Simulation summary

## CuAu-I ordered InGaAs2 (space group P-4m2)
r2SCAN+rVV10 and r2SCAN results
electron Frohlich coupling: 0.047
electron polaron binding: 1.5 meV
electron polaron mass: 0.029 m_e
hole Frohlich coupling: 0.141
hole polaron binding: 4.3 meV
hole polaron mass: 0.29 m_e

## Cs2PbCe2Se6 (space group C2/m)
r2SCAN+rVV10 shifted to the HSE06 gap results
refractive index at long wavelengths: 2.48
electronic permittivity: 6.17
refractive index at 589 nm: 3.09
birefringence at long wavelengths: 0.324
birefringence at 589 nm: 0.852
onset of direct absorption at 1 per μm: 1.84 eV

## ordered Hg0.5Zn0.5S (space group P3m1, trigonal)
PBEsol results
remark: doubtful: the gap is so narrow that the bands may be inverted
hole mass (harmonic mean over directions): 0.147 m_e

## BaRhF5 (space group P212121, orthorhombic), at 300 K
r2SCAN results
frequency below which heat is carried in 100 nm grains (50%): 46 cm-1
frequency below which heat is carried in 100 nm grains (90%): 123 cm-1

## AgScI4 (space group P2/m, monoclinic)
r2SCAN+rVV10 results
mean Bader basin volume (Ag): 20.5 Å³
mean Bader basin volume (Sc): 11.5 Å³
mean Bader basin volume (I): 44.2 Å³

## Eu3SbN (space group Pm-3m, cubic)
HSE06 results
calculated gap of one spin: 1.21 eV

## Sn3TeSeS (space group P21/m, monoclinic)
r2SCAN+rVV10 results
nearest neighbours (Sn–S): 2.62 Å
nearest neighbours (Sn–Se): 2.74 Å
nearest neighbours (Sn–Te): 2.96 Å

## Ca2BiF (space group P4/nmm, tetragonal)
r2SCAN results
shear modulus: 27.5 GPa
Young's modulus: 69.2 GPa
Poisson ratio: 0.26
density: 5.28 g/cm³
hydrostatic bulk modulus: 47.5 GPa
universal anisotropy index: 0.98

## BaCuZnAl (space group R3m, rhombohedral)
r2SCAN results
nearest neighbours (Cu–Al): 2.52 Å
nearest neighbours (Zn–Al): 2.56 Å
nearest neighbours (Ba–Cu): 3.25 Å

## strontium subnitride (space group R-3m, rhombohedral)
rev-vdW-DF2 results
volume: 29.6 Å³ per atom

## tetragonal VNi3(001)/tetragonal platinum(II) sulfide (101) interface
r2SCAN+rVV10 results
remark: this method failed a lab check: work of separation
work of separation: 3.41 J/m²

## Cu2CdSiSeS3 (space group Cm, monoclinic), point defect P_Si, in the growth that favours it most
r2SCAN with HSE06 band edges results
formation energy with Fermi level in mid gap: 2.15 eV

## Sr2Ge3O8 (space group C2/m, monoclinic), point defect V_O, site 8j at 0.09 0.22 0.88
r2SCAN with HSE06 band edges results
remark: further charges may be stable
emission width at 300 K (hole capture at charge 0): 0.69 eV

## Na3NpGe2Se6 (space group C2/m, monoclinic)
r2SCAN+rVV10 results
states at Fermi level with spin-orbit coupling: 0.29 per eV per atom

## BiCuBr4 (space group P-1, triclinic)
r2SCAN results
magnetic moment: 0.00 μB per atom

## TiVGa2 (space group P4/mmm, tetragonal)
r2SCAN results
interband ε2 (3 eV): 14
interband ε2 (5 eV): 10

## face-centered tetragonal indium, +0.8% uniaxial strain along [110]
r2SCAN results
density of states within about 0.2 eV of the Fermi level: 0.406 states/eV per atom
mean Fermi velocity: 16.49 10⁵ m/s
Drude plasma energy (mean over directions): 10.58 eV
resistivity times mean free path, ρλ (mean over directions): 7.501 10⁻¹⁶ Ω m²
energy relative to the unstrained cell: 0.331 meV/atom
uniaxial stress, positive in tension: 0.403 GPa
lab value: unstrained In (I4/mmm): plasma energy = 10.9 eV (unrestricted Drude plus two-Lorentz fit)

## Ni5CuZn3 (space group P-62m, hexagonal)
r2SCAN results
nearest neighbours (Ni–Ni): 2.38 Å
nearest neighbours (Ni–Cu): 2.46 Å
nearest neighbours (Cu–Zn): 2.49 Å

## Ga2Cr3O12 (space group R-3, rhombohedral)
r2SCAN results
formation energy: -1.83 eV per atom

## AgBiO2 (space group P21/m), at 300 K
r2SCAN+rVV10 results
frequency below which heat is carried in 100 nm grains (50%): 48 cm-1
frequency below which heat is carried in 100 nm grains (90%): 252 cm-1

## Hf2NbIn (space group P4/mmm, tetragonal)
PBEsol results
density of states within about 0.2 eV of the Fermi level: 0.921 states/eV per atom
shear modulus (Hill average): 48.41 GPa
Young's modulus (Hill average): 127.8 GPa
elastic constant C11: 160.9 GPa
elastic constant C12: 113.7 GPa
elastic constant C13: 96.73 GPa

## CeYbAl2O6 (space group Imm2)
r2SCAN+U results
plasma frequency: 0.18 eV
rms Fermi velocity: 0.11 ×10⁵ m/s
resistivity times mean free path: 182 ×10⁻¹⁶ Ω m²
lowest plasma frequency: 0.11 eV
highest plasma frequency: 0.25 eV
resistivity times mean free path along best axis: 99.6 ×10⁻¹⁶ Ω m²

## Co2O(CO3)2 (space group C2)
r2SCAN+U results
volume: 16.6 Å³ per atom

## Sr2LaMn2O7 (space group I4/mmm)
r2SCAN+U results
remark: metallic, and in good metals electrons carry most of the heat
bulk over shear modulus: 1.75
longitudinal sound speed: 6.75 km/s
transverse sound speed: 3.84 km/s
mean sound speed: 4.27 km/s
Debye temperature: 548 K
minimum lattice thermal conductivity: 1.5 W/(m K)